Laboratory data

## Ga2O3 (C2/m, along b, by spectroscopic ellipsometry, on a single crystal)
Experimental results
electronic permittivity: 3.63